Computed values

| Formula | Space group | System | Functional | Remark | Result | experimental value |
|---|---|---|---|---|---|---|
| InAsSe3 | C2/m | conduction-band electrons | HSE06 + SOC | - | Seebeck coefficient at 600 K (doping 1e+18 per cm³) -513 μV/K; Seebeck coefficient at 600 K (doping 1e+19 per cm³) -317 μV/K; Seebeck coefficient at 600 K (doping 1e+20 per cm³) -141 μV/K | - |
| Sr3Fe2O8 (strontium iron oxide) | C2/m | (110)-oriented surface, outermost layer half a plane of Sr, subsurface Sr and O, from the bulk band edges | DFT (r2SCAN) | - | surface ionization energy 3.47 eV | - |
| LiInS2 | Pna21 | - | DFT (r2SCAN) | - | mean Bader charge (Li) 0.89 e; mean Bader charge (In) 1.36 e; mean Bader charge (S) -1.12 e | - |
| SrNiIn6 intermetallic | P4/mmm | - | DFT (r2SCAN) | - | mean Bader basin volume (Sr) 21.7 Å³; mean Bader basin volume (Ni) 17.0 Å³; mean Bader basin volume (In) 26.7 Å³ | - |
| Fe5Ti3O12 (iron titanium oxide) | P1 | - | r2SCAN+U | - | formation energy -2.34 eV per atom | - |
| RbTiO(PO4) | Pna21 | - | vdW-DF3-opt2 | - | lattice constant a 12.979 Å; lattice constant b 6.520 Å; lattice constant c 10.560 Å | a = 12.963, b = 6.503, c = 10.562 Å (293 K, diffraction, on the paper's own axes) |
| Ca8InGa2 intermetallic | C2/m | - | DFT (r2SCAN) | - | states at the Fermi level per eV per atom of its element (Ca 3d) 0.24; states at the Fermi level per eV per atom of its element (In 5s) 0.008; states at the Fermi level per eV per atom of its element (In 5p) 0.13; states at the Fermi level per eV per atom of its element (Ga 4s) 0.005; states at the Fermi level per eV per atom of its element (Ga 4p) 0.11 | - |
| Ag2Nb4O11 | Cc | - | DFT (r2SCAN) | signs depend on the cell's orientation | Pockels coefficient (r33) 74.2 pm/V; Pockels coefficient (r42) 30.3 pm/V; Pockels coefficient (r31) -17.0 pm/V; Pockels coefficient (r62) 8.67 pm/V; Pockels coefficient (r11) 8.03 pm/V; Pockels coefficient (r23) 5.57 pm/V | - |
| BaZn2AlSi | Fmm2 | - | PET-OMat-S (machine-learned potential) | - | volume 22.0 Å³ per atom | - |
| cristobalite-type germanium(IV) oxide | P4_12_12 | - | hybrid DFT (HSE06) | - | electronic permittivity 2.67; refractive index 1.64; birefringence 0.002; reflectance below the gap 0.058; electronic polarisability 3.77 Å³ per formula unit | GeO2 (P42/mnm): electronic permittivity = 4.1 (in the basal plane); GeO2 (hexagonal, P3121): size of the birefringence = 0.04; GeO2 (quartz, P3121): refractive index = 1.735 |
| GdScS3 (gadolinium scandium sulfide) | Pnma | - | DFT (r2SCAN) | - | lattice constant a 7.055 Å; lattice constant b 9.525 Å; lattice constant c 6.418 Å | a = 7.036, b = 9.457, c = 6.383 Å (diffraction, on the paper's own axes) |
| YAg6Zn6 intermetallic | Immm | - | DFT (r2SCAN) | - | colour CIELAB (L*) 88; colour CIELAB (a*) -2; colour CIELAB (b*) 11; colour CIELAB (C*) 11 | - |